MoS<sub>2</sub> (dopant: Nb, doping density: 10^19/cm³, growth: 1100 °C at anion share 0.1) by VASP (PBEsol) → log₁₀(p/cm⁻³) 18.46, solid solubility as log10(atoms/cm³) 20.51, dopant chemical potential relative to saturation -0.783 eV
Au1 Bi1 O6 Pd2 [Cmmm] by r2SCAN+rVV10 → density 9.32 g/cm^3, cohesive energy 3.89 eV/atom, electronic DOS g(E<sub>F</sub>) 0.216 per eV per atom
wurtzite zinc telluride by DFT-PBE → calculated minimum direct band gap 1.149 eV; vs experiment: ZnTe (P63mc): band gap = 2.3 eV (nanostructure, micro-photoluminescence of single nanowires at room temperature)
K2PtAs2 [Cmcm] by mBJ → calculated difference between the lowest direct gap and the fundamental band gap in mBJ 0.05 eV
Ga1 Sb1 Te1 Zn1 [Pmn2<sub>1</sub>] by r2SCAN+rVV10 → mean atomic volume 28 Å^3/atom
Nd2 O9 Ti3 [C2/m] by DFT-PBEsol → Hubbard-I promotion energy of an f electron into empty conduction states 6.6 eV
Bi2 O5 V1 [Cmc2<sub>1</sub>] by r2SCAN+U+rVV10 → density 8.24 g/cm^3
Ba2 Ge5 Pd3 [Ibam] by PBEsol, quasi-harmonic to first order → α<sub>L</sub> (directional mean, 300 K, PBEsol) 16.3 ×10⁻⁶ K⁻¹, average α<sub>L</sub> (PBEsol, 300–1000 K) 16.8 ×10⁻⁶ K⁻¹, GGA-PBEsol mean Grüneisen coefficient at 300 K 1.96, α<sub>V</sub> B<sub>T</sub> (300 K, PBEsol) 3.86 MPa/K
Br2 Cl4 Rb2 Te1 [I4/m] by r2SCAN+rVV10 → electron Fröhlich coupling constant α 3.11, E<sub>b</sub> of the large electron polaron 66.0 meV, ⟨ħω_LO⟩ 20 meV, static dielectric constant ε<sub>0</sub> in the Fröhlich polaron model 7.2
Ca2 Ge1 O6 Ti1 [P2<sub>1</sub>/c] by r2SCAN, of the electrons alone, at long wavelengths → n 2.182, optical birefringence 0.042
Ba1 Mo1 Sb2 [I4/mmm] by RPBE (remark: doubtful) → density of states N(E) averaged over approximately E<sub>F</sub> ± 0.2 eV 0.581 states/eV per atom
C3 Hf2 Ta1 [P-3m1] by DFT-PBEsol → K<sub>0</sub> 285 GPa